Computed values

With DFT-r2SCAN, we obtain for CuAlTiS4 (Imma) (at 300 K) a κL of 4.7 W m-1 K-1, a phonon thermal conductivity of the isotopically pure crystal of 4.8 W m-1 K-1, a lattice thermal conductivity including grain-boundary scattering (100 nm grains) of 2.6 W m-1 K-1, a lattice thermal diffusivity of 2.3 mm²/s, an isochoric volumetric heat capacity of 2.08 MJ/(m³ K) and a heat-capacity-weighted phonon–phonon linewidth in per cent of frequency of 4.3.

With DFT-r2SCAN, we obtain for double perovskite La2MgPtO6 (at 300 K) a κL of 5.0 W m-1 K-1, a phonon thermal conductivity of the isotopically pure crystal of 5.1 W m-1 K-1, a lattice thermal conductivity including grain-boundary scattering (100 nm grains) of 3.2 W m-1 K-1, a lattice thermal diffusivity of 1.9 mm²/s, an isochoric volumetric heat capacity of 2.64 MJ/(m³ K) and a heat-capacity-weighted phonon–phonon linewidth in per cent of frequency of 2.2.

Calculations on orthorhombic SrGa2Se4 (strontium selenogallate) (Cccm) (at 300 K) with r²SCAN+rVV10 yield a κ_lat (a axis) of 4.2 W m-1 K-1, a lattice thermal conductivity along [010] of 2.0 W m-1 K-1 and a c-axis phonon thermal conductivity kph of 1.9 W m-1 K-1.

With DFT-r2SCAN, we obtain for monoclinic La2CuS4 (P21/c) (at 300 K) a κL of 0.58 W m-1 K-1, a phonon thermal conductivity of the isotopically pure crystal of 0.58 W m-1 K-1, a lattice thermal conductivity including grain-boundary scattering (100 nm grains) of 0.53 W m-1 K-1, a lattice thermal diffusivity of 0.33 mm²/s, an isochoric volumetric heat capacity of 1.73 MJ/(m³ K) and a heat-capacity-weighted phonon–phonon linewidth in per cent of frequency of 5.7.

Calculations on trigonal BiTeI (bismuth telluroiodide) (P3m1) (at 600 K) with r²SCAN+rVV10 yield a κL of 1.1 W m-1 K-1, a phonon thermal conductivity of the isotopically pure crystal of 1.1 W m-1 K-1, a lattice thermal conductivity including grain-boundary scattering (100 nm grains) of 0.87 W m-1 K-1, a lattice thermal diffusivity of 1.0 mm²/s, an isochoric volumetric heat capacity of 1.07 MJ/(m³ K) and a heat-capacity-weighted phonon–phonon linewidth in per cent of frequency of 3.9.

With DFT-r2SCAN, we obtain for monoclinic BiRuS (P21/c) (at 600 K) a κL of 7.4 W m-1 K-1, a phonon thermal conductivity of the isotopically pure crystal of 7.4 W m-1 K-1, a lattice thermal conductivity including grain-boundary scattering (100 nm grains) of 3.4 W m-1 K-1, a lattice thermal diffusivity of 3.6 mm²/s, an isochoric volumetric heat capacity of 2.05 MJ/(m³ K) and a heat-capacity-weighted phonon–phonon linewidth in per cent of frequency of 1.4.

Calculations on tetragonal Al2SiSe (I-42d) (at 600 K) with DFT-r2SCAN yield a κL of 8.2 W m-1 K-1, a phonon thermal conductivity of the isotopically pure crystal of 8.4 W m-1 K-1, a lattice thermal conductivity including grain-boundary scattering (100 nm grains) of 5.0 W m-1 K-1, a lattice thermal diffusivity of 4.8 mm²/s, an isochoric volumetric heat capacity of 1.70 MJ/(m³ K) and a heat-capacity-weighted phonon–phonon linewidth in per cent of frequency of 1.9.

Calculations on trigonal GaAlVF6 (P312) (at 300 K) with r²SCAN+U yield a κ_lat (a axis) of 1.9 W m-1 K-1, a lattice thermal conductivity along [010] of 1.9 W m-1 K-1 and a c-axis phonon thermal conductivity kph of 0.60 W m-1 K-1.

With DFT-r2SCAN, we obtain for In2O3 (Pbcn) (at 300 K) a κL of 12 W m-1 K-1, a phonon thermal conductivity of the isotopically pure crystal of 12 W m-1 K-1, a lattice thermal conductivity including grain-boundary scattering (100 nm grains) of 6.3 W m-1 K-1, a lattice thermal diffusivity of 4.4 mm²/s, an isochoric volumetric heat capacity of 2.68 MJ/(m³ K) and a heat-capacity-weighted phonon–phonon linewidth in per cent of frequency of 1.9. When In2O3 (Ia-3) is measured, the thermal conductivity is 13.1 W/(m K) (300 K).

With r²SCAN+U, we obtain for Co2AlO4 (Imma) (at 600 K) a κ_lat (a axis) of 18 W m-1 K-1, a lattice thermal conductivity along [010] of 18 W m-1 K-1 and a c-axis phonon thermal conductivity kph of 17 W m-1 K-1.

Calculations on R-niobium(V) oxide (at 600 K) with DFT-r2SCAN yield a κ_lat (a axis) of 3.7 W m-1 K-1, a lattice thermal conductivity along [010] of 5.3 W m-1 K-1 and a c-axis phonon thermal conductivity kph of 5.4 W m-1 K-1.

Calculations on orthorhombic LuGaO3 (at 300 K) with DFT-r2SCAN yield a κ_lat (a axis) of 6.1 W m-1 K-1, a lattice thermal conductivity along [010] of 6.0 W m-1 K-1 and a c-axis phonon thermal conductivity kph of 6.7 W m-1 K-1.